First-principles data

intermetallic Fe5Rh (P4/mmm, no. 123)
functional: r2SCAN meta-GGA
states at the Fermi level: 0.47 per eV per atom

TcPO5 (C2/c, no. 15)
functional: r2SCAN meta-GGA
volume: 14.3 Å³ per atom

tetragonal SrZrO3 (I4/mcm, no. 140), substitutional iron impurity at the zirconium site (Fe_Zr)
functional: r2SCAN with HSE06 band edges
remark: further charges may be stable; The perfect crystal gains by a distortion that a defect or a carrier set off in another calculation, so it is probably unstable at 0 K, and these numbers are for the undistorted form
transition level above valence band (+2/+1): 0.86 eV
transition level below conduction band (+2/+1): 4.36 eV
transition level above valence band (+1/0): 1.79 eV
transition level below conduction band (+1/0): 3.43 eV
transition level above valence band (0/-1): 1.95 eV
transition level below conduction band (0/-1): 3.27 eV

tin vanadium oxide (SnV6O12) (P-1, no. 2)
functional: r2SCAN+U
density: 5.29 g/cm³
energy above competing phases: 55 meV/atom

BaSi7P10 (P1, no. 1), +1.6% isotropic strain within the (001) plane
functional: SCAN
remark: doubtful
hole mass (harmonic mean over directions): 1.398 m_e

ordered In0.5Ga0.5Sb0.5P0.5 (P4/nmm, no. 129)
functional: HISS
calculated band gap: 0.00 eV

scandium titanium nitride (ScTi4N6) (Cmcm, no. 63)
functional: r2SCAN meta-GGA
elastic constant (C11): 572 GPa
elastic constant (C12): 130 GPa
elastic constant (C13): 136 GPa
elastic constant (C22): 499 GPa
elastic constant (C23): 140 GPa
elastic constant (C33): 362 GPa

copper zinc tin oxide (Cu2ZnSnO4) (Pmm2, no. 25), substitutional aluminum impurity at the zinc site (Al_Zn), site fraction 1/4
functional: PET-OMat-S (machine-learned potential)
remark: doubtful: it includes the strain energy of another functional's geometry
substitution energy: -2.83 eV

hexagonal FeGe (P6/mmm, no. 191)
functional: LAK
density of states within about 0.2 eV of the Fermi level: 0.464 states/eV per atom
spin polarisation near the Fermi level: -3.07 %
largest spin moment on one atom: 2.558 μB
measured: ordered moment 1.5 μB (B35-type hexagonal kagome (CoSn type), single crystal, for Fe, neutron scattering)

Cs2U3O8(TeO3)2 (P-1, no. 2)
functional: r2SCAN meta-GGA
elastic constant (C44): 19.6 GPa
elastic constant (C55): 24.5 GPa
elastic constant (C66): 16.1 GPa
elastic constant (C14): 9.5 GPa
elastic constant (C15): 7.3 GPa
elastic constant (C16): -0.9 GPa

strontium rhenium oxide (Sr3ReO6) (P2_1/c, no. 14)
functional: r2SCAN meta-GGA
mean Bader basin volume (Sr): 16.6 Å³
mean Bader basin volume (Re): 9.3 Å³
mean Bader basin volume (O): 14.6 Å³

intermetallic ZrZn2 (P6/mmm, no. 191)
functional: r2SCAN meta-GGA
mean interband ε2 from 800 to 2500 nm: 19